First-principles data

Task: estimate the DFT-HSE06 result for CuMnSe₄ (#14).
Answer: computed energy band gap 0.00 eV

Task: estimate the DFT-r2SCAN result for a randomly substituted solid solution of La₂Sn₀.₅Zr₁.₅O₇ (#227).
Answer: cell volume per atom 14.3 Å3/atom

Task: estimate the DFT-r2SCAN result for RbCoPaS3 (Cmcm).
Answer: DOS at the Fermi level (SOC included) 0.24 per eV per atom

Task: estimate the DFT-r2SCAN result for the (101̄1) surface of MgRh₂SnO₆ (#146) (top layer half a plane of O, then Rh, O, O and Sn, from the bulk band edges).
Answer: surface IP 5.80 eV

Task: estimate the PBEsol+DMFT at 600 K with a fixed double counting result for Zr₄Co₄Si₇ (#139).
Answer: spectral weight on magnetic ions normalised to the total at the poorer edge of the DMFT energy gap, assigned 0 if there is no gap or a broad band sets it 0.00 %

Q: What does DFT-r2SCAN give for Ge₄S₇Te (#6) (same cell size and shape as Hf₄S₇Te)?
A: The N(E) within ~0.4 eV of E_F is 0.169 states/eV per atom.

Task: estimate the optB86b-vdW result for 211 MAX phase vanadium aluminum carbide.
Answer: enthalpy of formation -0.56 eV/atom
Experiment gives V2AlC (P63/mmc) a formation enthalpy of -188 kJ/mol (at 298 K, from a reaction's equilibrium temperature).

Task: estimate the HSE06 + SOC result for n-type carriers in Y₃BiO₃ (#12).
Answer: peak τ-scaled power factor σS²/τ at room temperature 14 ×10¹⁰ W/(m K² s), peak τ-scaled power factor σS²/τ at 600 K 20 ×10¹⁰ W/(m K² s) and peak τ-scaled power factor σS²/τ at 900 K 25 ×10¹⁰ W/(m K² s)

Q: What does DFT-r2SCAN give for DyFe2B2 (I4/mmm)?
A: The avg. Bader charge (Dy) is 1.64 e, the avg. Bader charge (Fe) is 0.15 e and the avg. Bader charge (B) is -0.97 e.

Q: What does DFT-r2SCAN give for Ca₃CuZn₈ (#160)?
A: The density is 5.42 g/cm^3.

Q: What does r2SCAN+U shifted to the HSE06 gap give for CrRuF₆ (#148)?
A: The direct absorption edge (α = 1 μm⁻¹) is 2.77 eV, the computed absorption onset energy minus bandgap is 0.06 eV, the direct absorption edge (α = 10 μm⁻¹) is 3.93 eV, the direct absorption coefficient at 589 nm is 0.00 per μm and the η_max of an ideal 0.5 μm thick solar cell (direct transitions only) is 4.5 %.

Task: estimate the DFT-HSE06 result for HgSc₂S₄ (#227).
Answer: computed direct gap E_g^dir 1.13 eV, computed electronic band gap E_g with SOC included 1.10 eV and computed minimum direct band gap with spin-orbit coupling 1.10 eV

Task: estimate the r2SCAN+U result for Mg₂CrTaO₆ (#11).
Answer: 3d orbital population per Cr atom (occupied states) 4.1, occupied Cr 3d band center relative to the valence band maximum -2.23 eV, 5d orbital population per Ta atom (occupied states) 2.4, occupied Ta 5d band center relative to the valence band maximum -5.31 eV, 2p orbital population per O atom (occupied states) 5.1 and occupied O 2p band center relative to the valence band maximum -3.58 eV

Task: estimate the r2SCAN+rVV10 result for UO₂(C₂O₄)·3H₂O (#14).
Answer: enthalpy of formation -1.57 eV/atom

Q: What does DFT-r2SCAN give for Np2AsON (P3m1)?
A: The Np-6d N(E_F) per eV per Np atom is 0.020, the Np-5f N(E_F) per eV per Np atom is 0.37, the As-4s N(E_F) per eV per As atom is 0.00, the As-4p N(E_F) per eV per As atom is 0.071, the O-2p N(E_F) per eV per O atom is 0.007 and the N-2p N(E_F) per eV per N atom is 0.010.

Task: estimate the DFT-PBEsol result for Ti₃VN₃ (#8).
Answer: cell volume per atom 10.2 Å3/atom